Calculated properties

Crystal & Symmetry & System & Functional & Remark & Result & measured \\
\hline
orthorhombic Nb$_{3}$B$_{4}$ & Immm & (100)-plane biaxial strain: -2.4% & mBEEF & - & mean atomic volume 9.9 A^3/atom & unstrained Nb3B4 (Immm): volume 10.97 Å³/atom (diffraction) \\
amorphous 62.2HfO2-22Al2O3-15.9ZrO2 (mol%) & - & - & r²SCAN+rVV10 & a learned potential made the glass & Born effective charge averaged over Al atoms 2.99 e; Born effective charge averaged over Hf atoms 4.85 e; Born effective charge averaged over O atoms -2.29 e; Born effective charge averaged over Zr atoms 4.87 e & - \\
rhombohedral MnTb$_{7}$I$_{12}$ & R$\bar{3}$ & - & r²SCAN+rVV10 & - & √⟨u_c²⟩ of Tb at 298 K 0.112 Å; u$_{rms}$ of Tb perpendicular to c at 298 K 0.109 Å; √⟨u_c²⟩ of Mn at 298 K 0.105 Å; u$_{rms}$ of Mn perpendicular to c at 298 K 0.098 Å; √⟨u_c²⟩ of I at 298 K 0.138 Å; u$_{rms}$ of I perpendicular to c at 298 K 0.135 Å & - \\
monoclinic Co$_{2}$AgRbCl$_{6}$ & C2/c & - & r²SCAN+U+rVV10 & - & E_above_hull 44 meV per atom; density 3.37 g/cm³ & - \\
SrCaSn2Te4 & P2/m & at 300 K & r²SCAN+rVV10 & - & grain-interior phonon thermal conductivity parallel to a at 100 nm grain size 1.2 W/mK; κ$_{L}$ ∥ b (within one 100 nm grain) 1.2 W/mK; phonon thermal conductivity in the c direction inside one 100 nm grain 1.2 W/mK & - \\
orthorhombic SnLa$_{2}$S$_{5}$ & Pbam & - & r²SCAN+rVV10 & - & G-modulus 40 GPa; elastic modulus 104 GPa & - \\
tetragonal CoLaAs & I4$_{1}$md & constrained to the LaPtAs lattice & r²SCAN & - & bulk modulus 65 GPa & - \\
trigonal Os$_{3}$As$_{2}$ & P$\bar{3}$m1 & shear strain of +4.5% between the [0001] and [11$\bar{2}$0] directions & r²SCAN & - & lowest optical phonon frequency at Γ (imaginary shown as negative) 73.84 cm-1 & - \\
tetragonal Cd$_{4}$MgS$_{5}$ & I$\bar{4}$ & - & r²SCAN's bands fitted to HSE06's (with spin-orbit coupling) & - & HSE06+SOC band gap of the bands used 2.57 eV & - \\
AuZr2S4 & Fd-3m & - & HSE & - & calculated band gap 0.00 eV & - \\
Mn(OH)Cl & Pnma & (101) surface, ending in Cl over Cl & r²SCAN+U+rVV10 & - & calculated band gap at the surface 3.27 eV & - \\
rhombohedral CeLiNa$_{2}$I$_{6}$ & R3 & - & r²SCAN+U & - & shortest Li–I bond length 2.99 Å; shortest Ce–I bond length 3.14 Å; shortest Na–I bond length 3.15 Å & - \\